Calculations on titanium monosulphide in #187 with DFT-r2SCAN (remark: doubtful) yield a density of states within about 0.2 eV of the Fermi level of 0.165 states/eV per atom.
With DFT-r2SCAN, we obtain for Re2Fe3Si in P63/mmc a formation energy of -0.10 eV per atom.
With DFT-r2SCAN, we obtain for K₂Ca₄USi₄O₁₆ in #2 a density of 3.59 g/cm³, an energy above competing phases of 3 meV/atom and a cohesive energy of 6.12 eV/atom.
Calculations on carborundum in #156 (+2% uniaxial strain along [1-100], other dimensions held) with DFT-HSE06 yield a computed band gap of 1.54 eV. In experiments on unstrained SiC (phase not stated), the band gap is 3.0 eV (indirect).
With DFT-HSE06, we obtain for Tl₂Ba₃N₄ in #52 a computed least direct gap of 1.56 eV and a computed band gap with spin-orbit coupling of 1.51 eV.
With DFT-PBEsol, we obtain for InAlN2 in R3m (-1% biaxial strain in the (0001) plane) a strain normal to the (0001) plane of 0.520 %.
Calculations on cubic perovskite lead metagermanate with a calculation of effective masses (r2SCAN on HSE06's structure, without spin-orbit coupling) yield a mean hole mass in r2SCAN of 0.61 mₑ, a density-of-states mass of the electrons of 0.18 mₑ, an electron mass in the lightest direction of 0.18 mₑ, an electron mass in the heaviest direction of 0.18 mₑ, an electrons' distance to the next band at their edge of 5.00 eV and a density-of-states mass of the holes of 2.23 mₑ.
With DFT-r2SCAN, we obtain for TiVMn₃ in #129 a formation energy of -0.14 eV per atom.
With DFT-PBE, we obtain for Lu₂Rh₅B₂ in #55 a net magnetic moment of 0.00 μB per atom.
Calculations on Cd7Sb2 in R-3m with r2SCAN+rVV10 yield a density of 7.71 g/cm³, an energy above competing phases of 158 meV/atom, a cohesive energy of 1.53 eV/atom and a states at Fermi level of 0.47 per eV per atom.
Calculations on low quartz (silicon(IV) oxide) with PET-OMAD-S (machine-learned potential) yield a volume of 12.9 Å³ per atom. When it is measured, the volume is 12.56 Å³/atom (diffraction).
With DFT-r2SCAN, we obtain for a S dopant on a N site (site 1 of 6) in Hf₃TaNb₂N₆ in #156 (16.7% S) a density of states within about 0.4 eV of the Fermi level of 0.313 states/eV per atom.
With r2SCAN+U, we obtain for FeF₅ in #87 a density of 3.20 g/cm³ and a states at Fermi level of 0.747 per eV per atom.
With r2SCAN+rVV10, we obtain for FeGa4N5 in C2 a density of 5.95 g/cm³, an energy above competing phases of 35 meV/atom and a cohesive energy of 4.67 eV/atom.
Calculations on cobaltic fluoride in #140 (transition: Néel) with r2SCAN+U fit to orders yield a Curie-Weiss temperature by the fit to orders of -885 K, a magnon bandwidth by the fit to orders of 103 meV and a magnon speed by the fit to orders of 33.4 km/s.
With DFT-HSE06, we obtain for an atomically thin sheet of MnFeP₂S₆ a computed band gap of 0.00 eV.
Calculations on AsTeCl in P21/c with r2SCAN+D4 yield a formation energy of -0.36 eV per atom.
Calculations on Ni3CuIn2 in P-6m2 with optB86b-vdW yield a volume of 15.8 Å³ per atom.
Calculations on Y₃CuGeS₇ in #173 with r2SCANh yield a formation energy of -1.72 eV per atom.
Calculations on Li2HfF6 in P-31m with Boltzmann equation in r2SCAN yield a share of the lattice thermal conductivity that is tunnelling between modes at 300 K by the Boltzmann equation in r2SCAN of 12 %, a mean lattice thermal conductivity in r2SCAN at 300 K of 3.31 W/(m K), a ratio of the best direction's lattice thermal conductivity to the worst's at 300 K by the Boltzmann equation in r2SCAN of 1.23, a lattice thermal conductivity in its worst direction at 300 K by the Boltzmann equation in r2SCAN of 3.08 W/(m K) and a mean width of the phonons, as a share of their frequency, at 300 K by the Boltzmann equation in r2SCAN of 5.0 %.
Calculations on an atomically thin sheet of ZrSnTe₄ in #10 (2 layers) with PBE+D3(BJ) yield a cleavage energy of 0.48 J/m².
With DFT-r2SCAN, we obtain for Cs₃Ru₄P₅ in #12 a volume of 24.6 Å³ per atom.
With DFT-HSE06, we obtain for CaY2Te4 in P2/m a computed least direct gap of 1.23 eV.
With DFT-PBEsol, we obtain for CoAu₃Cu₂Sn₆ in #164 a formation energy of -0.13 eV per atom.